{"compound": "α-Ta2C", "space_group": "P-3m1", "system": "at 6 GPa", "method": "DFT (PBEsol)", "V/N [Å3/atom]": 13.3, "measured": "Ta2C (P-3m1) at ambient pressure: volume 13.77 Å³/atom (293 K, diffraction)"}
{"compound": "AsBa₂O₆Ta", "space_group": "P4/mmm, tetragonal", "method": "MACE-MPA-0 (machine-learned potential)", "V/N [Å3/atom]": 14.6}